Calculated properties

Ti5CN4 (110) (I4/mmm), 8.4 Å thin film by HSE12s => WF 2.77 eV
titanium niobium carbide TiNbC2 (R-3m), (0001) face, outermost layer half a plane of Ti, subsurface C by DFT-r2SCAN => WF 2.85 eV
HfZr4Zn5 (P4/mmm), (101) surface, ending in ZrZn over ZrZn and HfZn by DFT-r2SCAN => WF 3.89 eV
HfNiB (Pnma), (210) surface, no spin by DFT-r2SCAN => WF 4.23 eV
C14 ZrAl2 (10-11) (P63/mmc), outermost layer half a plane of Zr, subsurface 2 Al by DFT-r2SCAN => WF 3.99 eV
ordered ScTe0.5Se0.5 (10-11) (R3m), outermost layer Te, subsurface Sc by DFT-r2SCAN => WF 4.03 eV
potassium tin telluride KSn4Te5 (C2/m), (31-2) face by r²SCAN+rVV10 => WF 4.30 eV
Mn-Au-Zn compound MnAu2Zn, (110) slab, thickness: approx. 9 Å by DFT-PBEsol => WF 4.65 eV
Ca-Bi compound Ca3Bi4 (Cmcm), (114) face by DFT-r2SCAN => WF 3.77 eV
LaMn4Al8 (I4/mmm), (100) surface, ending in Al over Al and 4 Mn by DFT-r2SCAN => WF 4.43 eV
La-Au-Sn compound La2AuSn2 (C2/m), (20-1) face, outermost layer La, subsurface LaSn by DFT-r2SCAN => WF 2.82 eV
CaCo2GeSi (001) (I4mm), outermost layer half a plane of Ca, subsurface Ge by DFT-r2SCAN => WF 2.06 eV
ZrAg2 (I4/mmm), (101) surface, ending in Zr over Ag by DFT-r2SCAN => WF 3.50 eV
lanthanum cobalt carbide La2CoC (Immm), (001) face by DFT-r2SCAN => WF 2.95 eV
TiAl5 (C2/m), (010) surface, 8.5 Å film by DFT-PBEsol => WF 3.95 eV
gadolinium aluminum silicide GdAl2Si2 (P-3m1), (10-10) face, outermost layer half a plane of Gd, subsurface AlSi by DFT-r2SCAN => WF 3.10 eV
Ni-Zn-Al compound Ni6ZnAl8 (R-3), (10-11) face, outermost layer Ni, subsurface Al, Al, Ni, Al, Ni, Al, Al, Ni and Al by DFT-r2SCAN => WF 4.22 eV
CaC2-type YC2 (001) by DFT-r2SCAN => WF 4.22 eV
La-Pt-Ni-Sn compound La3Pt2NiSn3, (10-10) slab, thickness ≈ 13 Å, indices referred to the ordered cell, Y substituted for the outermost La by SOGGA => WF 3.42 eV
Co-Ni-Cu compound CoNi2Cu (P4/mmm), (110) face, 7.0 Å thin film by DFT-PBEsol => WF 4.89 eV
B2 AgZn (100), outermost layer half a plane of Zn, subsurface Ag by DFT-r2SCAN => WF 4.13 eV
Fe-Co compound Fe6Co (R-3), (11-20) face, 5.2 Å thin film by DFT (LDA) => WF 4.36 eV
ordered Ta0.25Nb0.75Ru (100) (P4/mmm), outermost layer half a plane of Ru, subsurface TaNb3 by DFT-r2SCAN => WF 4.04 eV
iridium silicide IrSi (P213), (210) face by DFT-r2SCAN => WF 5.05 eV; vs experiment: IrSi (Pnma): work function 5.08 eV (photoemission in UHV)
PdRhO2 (R-3m), (01-12) surface by DFT-r2SCAN => WF 4.74 eV
Ni-Sn compound Ni9Sn (P4/m), (100) face by DFT-r2SCAN => WF 4.58 eV
Ba-Au compound BaAu2 (I41/amd), (110) face, 6.3 Å thin film by EV93 => WF 2.41 eV
Rb-Au compound RbAu5 (P6/mmm), (0001) face, outermost layer 3 Au, subsurface RbAu2 by DFT-r2SCAN => WF 4.87 eV
TaWCN (11-20) (P-6m2), 7.3 Å thin film by r²SCAN+SOC => WF 4.63 eV
strontium iridium indium antimonide Sr2Ir4InSb3 (P-4m2), (101) face, outermost layer IrSb, subsurface IrSb and IrSb by DFT-r2SCAN => WF 4.91 eV
Zr-Co-In compound Zr4Co2In5 (P2/m), (001) face, outermost layer In, subsurface Zr by DFT-r2SCAN => WF 3.97 eV
Y6Ag5Au (Cmmm), (001) surface, ending in half a plane of Ag over 3 Y by DFT-r2SCAN => WF 3.65 eV